Computed values

r2SCAN+rVV10 run on InSbSe2 (R-3m), (0001) face finished: surface energy = 0.34 J/m2
HSE06 run on Cs2PBr5 (I4mm) finished: calculated band gap = 3.19 eV
PET-MAD-S 1.6 (machine-learned potential) run on Rb3BAs2 (C2/c), pressure: 4.5 GPa finished: mean atomic volume = 29.2 Å^3/atom; vs measured: Rb3BAs2 (C2/c) at ambient pressure: volume = 34.62 Å³/atom (diffraction)
r²SCAN run on NaBS2O8 (P2/c), calculated at 300 K finished: κph ∥ b = 0.87 W m-1 K-1
r²SCAN run on Fe4Rh5Cu (P4/mmm) finished: average atomic basin volume of iron from Bader analysis = 10.2 Å3, average atomic basin volume of rhodium from Bader analysis = 16.2 Å3, average atomic basin volume of copper from Bader analysis = 10.8 Å3
r²SCAN run on SrCa2B18 (P4/mmm) (remark: metallic, and in good metals electrons carry most of the heat) finished: bulk/shear modulus ratio = 1.54, compressional wave velocity = 10.2 km/s, shear wave velocity = 5.99 km/s, average sound velocity = 6.64 km/s, Debye temperature = 910 K, κL,min = 2.6 W m-1 K-1
r²SCAN run on Y4Pt2In5 (P2/m) finished: ρλ along the worst axis = 29.9 ×10⁻¹⁶ Ω m²
r²SCAN run on Ba3Au3O (C2/m) finished: main component Vzz of the EFG tensor at O = 0.84 ×10²¹ V/m², electric field gradient asymmetry η at the oxygen nucleus = 0.73, modulus of the oxygen nuclear quadrupole coupling e²Qq/h = 0.519 MHz, highest O NQR frequency = 0.143 MHz
r2SCAN+rVV10 run on a-(Ti0.58Hf0.37Ge0.05)O2 (remark: a learned potential made the glass) finished: electronic dielectric constant εel = 4.92, zero-frequency dielectric constant = 22.6
r2SCAN+rVV10 run on Cs3AgSe2 (R-3c) finished: net magnetization = 0.00 Bohr magnetons per atom
r²SCAN run on amorphous Ga0.9Be0.1O1.45 on GaN (remark: a learned potential made the glass) finished: dielectric layer mass density = 4.811 g cm⁻³, ion-clamped dielectric constant of the insulator = 3.339
r2SCAN+rVV10 run on K3SbS3 (P2_13) finished: bulk/shear modulus ratio = 1.80, compressional wave velocity = 3.54 km/s, shear wave velocity = 2.00 km/s, average sound velocity = 2.23 km/s, Debye temperature = 215 K, κL,min = 0.44 W m-1 K-1
r2SCAN+rVV10 run on SrLaTeSe (R3m) finished: modulus of the lanthanum nuclear quadrupole coupling e²Qq/h = 0.281 MHz, highest La NQR frequency = 0.060 MHz, main component Vzz of the EFG tensor at Te = 2.83 ×10²¹ V/m², electric field gradient asymmetry η at the tellurium nucleus = 0.00, main component Vzz of the EFG tensor at Se = -1.08 ×10²¹ V/m², electric field gradient asymmetry η at the selenium nucleus = 0.00
PBEsol run on Mo5Cu3Ni2 (Cm), pressure: 10 GPa finished: mean atomic volume = 12.7 Å^3/atom
r²SCAN run on orthorhombic SnF2 finished: Fröhlich coupling constant α for electrons = 4.16, electron polaron binding energy = 167 meV, m*_pol (electron) = 2.2 mₑ, valence-band Fröhlich constant = 5.74, average LO phonon energy = 38 meV
r²SCAN run on MnPd6Ge (P4/mmm) finished: main component Vzz of the EFG tensor at Mn = 0.42 ×10²¹ V/m², electric field gradient asymmetry η at the manganese nucleus = 0.00, modulus of the manganese nuclear quadrupole coupling e²Qq/h = 3.38 MHz, highest Mn NQR frequency = 1.01 MHz, main component Vzz of the EFG tensor at Ge = -0.79 ×10²¹ V/m², electric field gradient asymmetry η at the germanium nucleus = 0.00